Computed values

In(101) on La2O3(0001) (A-type sesquioxide structure) by r2SCAN+rVV10 with HSE06 band edges → electron barrier 1.69 eV
gamma-sodium ferrite, neutral O vacancy defect, O-rich by r2SCAN+U → formation energy 4.11 eV
Cu<sub>2</sub>CdIn<sub>2</sub>Se<sub>5</sub> in Cm by Boltzmann equation in r2SCAN (remark: without scattering by electrons) → ratio of the best direction's lattice thermal conductivity to the worst's at 300 K by the Boltzmann equation in r2SCAN 1.12, lattice thermal conductivity in its worst direction at 300 K by the Boltzmann equation in r2SCAN 4.61 W/(m K), mean lattice thermal conductivity at 300 K by the Boltzmann equation in r2SCAN 4.85 W/(m K)
CuSnPAs in I2<sub>1</sub>2<sub>1</sub>2<sub>1</sub> by HSE06 hybrid DFT → computed band gap 0.00 eV
V<sub>2</sub>Mn<sub>4</sub>Al<sub>3</sub> (01-11) in P-3m1 by r2SCAN meta-GGA → surface energy 1.97 J/m²
technetium pentoxide in C2/c by r2SCAN meta-GGA → mean Bader basin volume (Tc) 9.7 Å³, mean Bader basin volume (O) 11.5 Å³
Ti<sub>3</sub>Sn in I4/mmm by r2SCAN meta-GGA → colour CIELAB (L*) 78, colour CIELAB (a*) 0.00, colour CIELAB (b*) 3, colour CIELAB (C*) 3
La<sub>4</sub>Te<sub>3</sub>S in R-3m by r2SCAN+rVV10 → ratio of the second-greatest to the greatest of the three principal plasma energies 1, share of sunlight that a flat surface absorbs 51 %, transmittance of daylight through a film 10 nm thick 72 %, plasmonic quality −ε1/ε2 at 633 nm 0.00, reflectance at 633 nm 23 %, contrast of the reflectance between polarisations at 633 nm 0 points
epsilon-InSe in P-6m2, sheet, 2 layers by rev-vdW-DF2 → surface electron affinity 4.93 eV; vs measured: InSe (layered, R3m): surface electron affinity 4.45 eV (few layers)
La<sub>3</sub>Ta<sub>2</sub>N<sub>6</sub> in I4/mmm by r2SCAN meta-GGA → thermal expansion at 300 K (a) 6.4 ppm/K, thermal expansion at 300 K (b) 6.4 ppm/K, thermal expansion at 300 K (c) 11.5 ppm/K
BaYPd2P2 in P-3m1 by r2SCAN meta-GGA → field gradient Vzz (Ba) -11.3 ×10²¹ V/m², field gradient's asymmetry (Ba) 0.00, quadrupole coupling size (Ba) 64.5 MHz, highest NQR line (Ba) 32.2 MHz, field gradient Vzz (Y) -0.18 ×10²¹ V/m², field gradient's asymmetry (Y) 0.00
CaLaAuIn in F-43m by r2SCAN meta-GGA → absorption of a small sphere in water (400 to 700 nm) 30 μm²/μm³, absorption of a small sphere in water (700 to 1350 nm) 7.1 μm²/μm³
Sr<sub>2</sub>PtCd<sub>3</sub>Al<sub>4</sub> in P-4m2 by MS1 (remark: doubtful) → density of states within about 0.4 eV of the Fermi level 0.421 states/eV per atom
PrGa3(BO3)4 in R32 by r2SCAN meta-GGA → distance to the next valence band 0.34 eV
ZrPN3 in C2/c, holes by HSE06 + spin-orbit coupling → highest power factor over relaxation time (300 K) 7.1 ×10¹⁰ W/(m K² s), highest power factor over relaxation time (600 K) 17 ×10¹⁰ W/(m K² s), highest power factor over relaxation time (900 K) 26 ×10¹⁰ W/(m K² s)
BaZnGaF<sub>7</sub> in P2<sub>1</sub>/c by r2SCAN meta-GGA → field gradient Vzz (Ba) 6.68 ×10²¹ V/m², field gradient's asymmetry (Ba) 0.65, quadrupole coupling size (Ba) 38.1 MHz, highest NQR line (Ba) 20.4 MHz, field gradient Vzz (Zn) 1.86 ×10²¹ V/m², field gradient's asymmetry (Zn) 0.81